[HSE06+D3(BJ)] C8H10N2 (P21/c): volume = 8.9 Å³ per atom; vs experiment: volume = 9.35 Å³/atom (295 K, diffraction)